DFT results

According to HISS, TiMnCoSn [F-43m, #216] (-1.5% biaxial strain in the (001) plane) has a volume of 13 Å³ per atom.

At the HSEsol level, silver orthosilicate [P4_2/n, #86] shows a volume of 14 Å³ per atom. In the lab, Ag4SiO4 (P42/n) shows a volume of 14.75 Å³/atom (diffraction).

At the PBEsol level, YZr3N4 [Pm-3m, #221] shows a volume of 12 Å³ per atom.

At the r²SCAN level, Ca4TiSn3O12 [R-3] shows a volume of 13 Å³ per atom.

According to r²SCAN, CaNi4O6 [Cmcm] has a volume of 10 Å³ per atom.

At the r²SCAN level, Ga6AlBN4As4 [P1] (+3% biaxial strain in the (001) plane) shows a volume of 16 Å³ per atom.

At the r2SCAN+D3(BJ) level, carbon diselenide [P4_2/mnm, #136] shows a volume of 31 Å³ per atom.

According to r²SCAN, Ta3Nb4Au [Pmmm, #47] has a volume of 18 Å³ per atom.